According to r2SCAN+rVV10, BiGdI₆ (P3̄1c) has a density of 5.44 g/cm³, a decomposition energy (negative if stable) of 2 meV atom⁻¹ and a cohesion energy of 3.00 eV per atom. At the r²SCAN level, L21 InMnNi₂ shows a formation energy per atom of -0.21 eV per atom. In experiments on it, the formation enthalpy is -97.99 kJ/mol (298 K, direct reaction calorimetry). According to GGA-PBE, wurtzite zinc(II) sulfide has a calculated direct gap Eg,dir of 2.015 eV. As measured, ZnS (P63mc) has a band gap of 3.91 eV (2H, 2 K, gap at Gamma). According to r²SCAN, Ca3(BO3)2 (R-3c) has a formation energy per atom of -3.15 eV per atom. Experimentally, Ca3(BO3)2 (R-3c) has a formation enthalpy of -3420 kJ/mol, or -3.222 eV/atom (298 K).